DFT results

BaMgFe4O7 in Cc, no. 9 | r²SCAN+U | largest atomic moment: 3.68 μB | magnetisation: 0.00 T | lead of parallel spins over the best other order: -114 meV per magnetic atom
Y3Sb in P42/n, no. 86 | r²SCAN (remark: the magnetic order is undecided) | largest atomic moment: 0.22 μB | magnetisation: 0.00 T | size of the spin polarisation at Fermi level: 0.00 % | lead of parallel spins over the best other order: -1 meV per magnetic atom
Ni2MoS5 in P-6m2 | r²SCAN+rVV10 (remark: the magnetic order is undecided) | largest atomic moment: 0.41 μB | magnetisation: 0.09 T | size of the spin polarisation at Fermi level: 1 % | lead of parallel spins over the best other order: 0.0 meV per magnetic atom
AlCrV2O8 in P-1 | r²SCAN+U | largest atomic moment: 2.28 μB | magnetisation: 0.00 T | lead of parallel spins over the best other order: -1.4 meV per magnetic atom
Ni2Sc2Te5 in C2/m, no. 12 | r²SCAN+rVV10 | largest atomic moment: 0.54 μB | magnetisation: 0.00 T | size of the spin polarisation at Fermi level: 0.00 % | lead of parallel spins over the best other order: -9 meV per magnetic atom
MnInSi in P21, no. 4 | r²SCAN (remark: the magnetic order is undecided) | largest atomic moment: 2.77 μB | magnetisation: 0.48 T | size of the spin polarisation at Fermi level: 27 % | lead of parallel spins over the best other order: 0.0 meV per magnetic atom
Fe8Al in R-3, no. 148 | r²SCAN | largest atomic moment: 2.76 μB | magnetisation: 2.21 T | size of the spin polarisation at Fermi level: 33 % | lead of parallel spins over the best other order: 250 meV per magnetic atom
RuSi2O6 in P21/c, no. 14 | r²SCAN | largest atomic moment: 1.13 μB | magnetisation: 0.00 T | size of the spin polarisation at Fermi level: 0.00 % | lead of parallel spins over the best other order: -60 meV per magnetic atom
Ni2Pd4CuAu in P4/mmm, no. 123 | r²SCAN | largest atomic moment: 0.93 μB | magnetisation: 0.27 T | size of the spin polarisation at Fermi level: 59 % | lead of parallel spins over the best other order: 8 meV per magnetic atom
GaRuO4 in I41md, no. 109 | r²SCANh | largest atomic moment: 1.50 μB | magnetisation: 0.00 T | lead of parallel spins over the best other order: -105 meV per magnetic atom
V2NH in P-3m1 | r²SCAN | largest atomic moment: 0.52 μB | magnetisation: 0.00 T | size of the spin polarisation at Fermi level: 0.00 % | lead of parallel spins over the best other order: -7 meV per magnetic atom
LiNi2Rh in Cmmm | r²SCAN | largest atomic moment: 0.57 μB | magnetisation: 0.35 T | size of the spin polarisation at Fermi level: 37 % | lead of parallel spins over the best other order: 9 meV per magnetic atom
Ni2Fe3GaO8 in R3m, no. 160 | r²SCAN+U | largest atomic moment: 3.98 μB | magnetisation: 1.18 T | lead of parallel spins over the best other order: -35 meV per magnetic atom
SrFeN2 in P-1, no. 2 | r²SCAN+rVV10 | largest atomic moment: 2.74 μB | magnetisation: 0.00 T | lead of parallel spins over the best other order: -222 meV per magnetic atom
Co3Ga2Ge in Pmma, no. 51 | r²SCAN (remark: the magnetic order is undecided) | largest atomic moment: 0.90 μB | magnetisation: 0.26 T | size of the spin polarisation at Fermi level: 35 % | lead of parallel spins over the best other order: -1 meV per magnetic atom
NiTi(BO3)2 in R-3 | r²SCAN+U | largest atomic moment: 1.73 μB | magnetisation: 0.00 T | lead of parallel spins over the best other order: -2 meV per magnetic atom
LaSc3InN5 in P1, no. 1 | r²SCAN (remark: the magnetic order is undecided) | largest atomic moment: 0.09 μB | magnetisation: 0.01 T | size of the spin polarisation at Fermi level: 4 %
KLaReTcO6 in P21/m, no. 11 | HSE06 | largest atomic moment: 1.45 μB | magnetisation: 0.00 T | lead of parallel spins over the best other order: -405 meV per magnetic atom
Cr3Si4O12 in P-1, no. 2 | r²SCAN+U+rVV10 (remark: the magnetic order is undecided) | largest atomic moment: 3.08 μB | magnetisation: 0.10 T | lead of parallel spins over the best other order: -24 meV per magnetic atom
KUS2 in R-3m, no. 166 | r²SCAN (remark: the magnetic order is undecided) | largest atomic moment: 2.56 μB | magnetisation: 0.32 T | lead of parallel spins over the best other order: 1 meV per magnetic atom
Cu3OF4 in C2/c, no. 15 | HSE06 | largest atomic moment: 0.82 μB | magnetisation: 0.00 T | lead of parallel spins over the best other order: -21 meV per magnetic atom
Co5Ge in Cmmm, no. 65 | r²SCAN | largest atomic moment: 1.82 μB | magnetisation: 1.46 T | size of the spin polarisation at Fermi level: 44 % | lead of parallel spins over the best other order: 117 meV per magnetic atom
Fe6Zn in C2/m, no. 12 | r²SCAN (remark: the magnetic order is undecided) | largest atomic moment: 2.81 μB | magnetisation: 2.20 T | size of the spin polarisation at Fermi level: 59 % | lead of parallel spins over the best other order: 1 meV per magnetic atom
titanium monotelluride in P63/mmc, no. 194 | r²SCAN (remark: the magnetic order is undecided) | largest atomic moment: 1.33 μB | magnetisation: 0.00 T | size of the spin polarisation at Fermi level: 0.00 %
LiNi2O4 in Imma | r²SCAN+U+rVV10 | largest atomic moment: 0.95 μB | magnetisation: 0.18 T | lead of parallel spins over the best other order: 3 meV per magnetic atom
pyrochlore Lu2Mn2O7 | r²SCAN | largest atomic moment: 2.57 μB | magnetisation: 0.59 T | lead of parallel spins over the best other order: 1 meV per magnetic atom [measured: saturation moment per atom = 0.4727 μB (powder, 5 K, magnetization versus field)]
CoSc2VN4 in Cmcm, no. 63 | r²SCAN | largest atomic moment: 0.55 μB | magnetisation: 0.08 T | size of the spin polarisation at Fermi level: 44 % | lead of parallel spins over the best other order: 17 meV per magnetic atom
FeIr in Pm-3m, no. 221 | r²SCAN | largest atomic moment: 3.35 μB | magnetisation: 0.00 T | size of the spin polarisation at Fermi level: 0.00 % | lead of parallel spins over the best other order: -137.8 meV per magnetic atom
NiMo2O7 in Pnna | r²SCAN+U+rVV10 (remark: the magnetic order is undecided) | largest atomic moment: 1.69 μB | magnetisation: 0.00 T | lead of parallel spins over the best other order: 0.0 meV per magnetic atom
Sr8Ca15ScSb16 in Cm, no. 8 | HSE06 | largest atomic moment: 0.60 μB | magnetisation: 0.01 T
Y4AgGa3 in Imma, no. 74 | r²SCAN (remark: the magnetic order is undecided) | largest atomic moment: 0.11 μB | magnetisation: 0.03 T | size of the spin polarisation at Fermi level: 13 % | lead of parallel spins over the best other order: 8 meV per magnetic atom
Li8TiAl7Si8 in F-43m | r²SCAN | largest atomic moment: 0.71 μB | magnetisation: 0.03 T | size of the spin polarisation at Fermi level: 100 % | lead of parallel spins over the best other order: 29 meV per magnetic atom